According to HSE06, FrSrF₃ (Pm3̄m) has a computed widest band gap in the vicinity of the Fermi level of 8.037 eV and a computed HOMO-LUMO gap of 8.037 eV. According to HSE06, indium replacing zinc (InZn) in Cd₃ZnS₃Se (Amm2) (1 in 4) has a computed widest band gap in the vicinity of the Fermi level of 1.407 eV and a computed HOMO-LUMO gap of 0.000 eV. According to HSE06, SnS (P2₁/m) has a computed widest band gap in the vicinity of the Fermi level of 0.659 eV and a computed HOMO-LUMO gap of 0.659 eV. Experiment gives SnS (orthorhombic (GeS-type, Pnma)) a band gap of 1.16 eV (single crystal, 20 K, x-polarised optical absorption). At the M06-SX level, iron replacing iridium (FeIr) (site 1 of 2) in SrIr₂P₂ (P3₂) (1 in 18) (remark: doubtful) shows a computed widest band gap in the vicinity of the Fermi level of 0.699 eV and a computed HOMO-LUMO gap of 0.699 eV. At the optB86b-vdW level, a neutral aluminum-on-phosphorus antisite (AlP) (site 2 of 4) in Ga₅AlP₆ (Pmm2) (24-atom cell) shows a computed widest band gap in the vicinity of the Fermi level of 0.297 eV and a computed HOMO-LUMO gap of 0.000 eV. At the RS-DDH level, Rb2Zn3O4 (C2/c) shows a computed widest band gap in the vicinity of the Fermi level of 4.084 eV and a computed HOMO-LUMO gap of 4.084 eV. At the PBEsol level, Zn₂SiO₄-II shows a computed widest band gap in the vicinity of the Fermi level of 2.747 eV and a computed HOMO-LUMO gap of 2.747 eV. Experiment gives Zn2SiO4 (willemite, R-3) a band gap of 5.4 eV. At the BLYP level, a neutral magnesium monovacancy (VMg) in Ba₂MgSeO₆ (Fm3̄m) (40-atom cell) (remark: doubtful: the moment doesn't fit the electron count, so bands are partly filled on this k-mesh) shows a computed widest band gap in the vicinity of the Fermi level of 1.665 eV and a computed HOMO-LUMO gap of 0.000 eV. According to HSE06, sulfur replacing phosphorus (SP) in Rb₄CdP₂ (R3̄m) (1 in 8) has a computed widest band gap in the vicinity of the Fermi level of 0.903 eV and a computed HOMO-LUMO gap of 0.000 eV. According to M05-2X, Ba₂SiO₂S₂ (P2₁/m) has a computed widest band gap in the vicinity of the Fermi level of 6.771 eV and a computed HOMO-LUMO gap of 6.771 eV. According to HISS, a neutral tin-on-strontium antisite (SnSr) in SrSnSeTe (Pmm2) (32-atom cell) has a computed widest band gap in the vicinity of the Fermi level of 0.902 eV and a computed HOMO-LUMO gap of 0.902 eV. According to optB88-vdW, aluminum replacing tin (AlSn) in SnGa₄O₇ (Pmn2₁) (1 in 4) has a computed widest band gap in the vicinity of the Fermi level of 2.067 eV and a computed HOMO-LUMO gap of 0.000 eV. According to GW (G0W0@r²SCAN), silver replacing zinc (AgZn) in orthorhombic perovskite ZnGeO₃ (1 in 8) (remark: doubtful) has a computed widest band gap in the vicinity of the Fermi level of 2.139 eV. At the r²SCAN+D4 level, a neutral nitrogen monovacancy (VN) (site 2 of 4) in InAlN₂ (Pmn2₁) (32-atom cell) (remark: doubtful) shows a computed widest band gap in the vicinity of the Fermi level of 1.144 eV. In experiments on Al0.5In0.5N (alloy, wurtzite, P63mc), the optical gap is 2.56 eV (film, sputtered on sapphire, degenerate n-type 10^20-10^21 cm-3, Burstein-Moss shifted).